Simulation summary

GGA-PBEsol predicts that Zn₂MgCaSe₄ (Pm) has a volume of 25.5 Å³/atom.
r2SCAN+U predicts that Fe₂MgCu₃O₈ (R3̄m) has a volume of 10.2 Å³/atom.
GGA-PBEsol gives Pt₂UGe₂ (P4/nmm) a volume of 18.1 Å³/atom.
When LaAlO3 (Pm-3m) is measured, the volume is 11.08 Å³/atom (diffraction). r²SCAN gives LAO (I4/mcm) a volume of 10.9 Å³/atom.
r²SCAN gives Mg2TiRh3 (Cmmm) a volume of 14.6 Å³/atom.
r²SCAN predicts that Rh₃Cs₂O₆ (C2/m) has a volume of 15.6 Å³/atom.
PET-MAD-S 1.6+D3(BJ) (machine-learned potential) gives ordered BaTe₀.₇₅S₀.₂₅ (Pm3̄m) a volume of 40.4 Å³/atom.
GGA-PBEsol predicts that Ga₃Cu₂La (P6/mmm) (-1.6% (101̄0) biaxial strain) has a volume of 16.6 Å³/atom.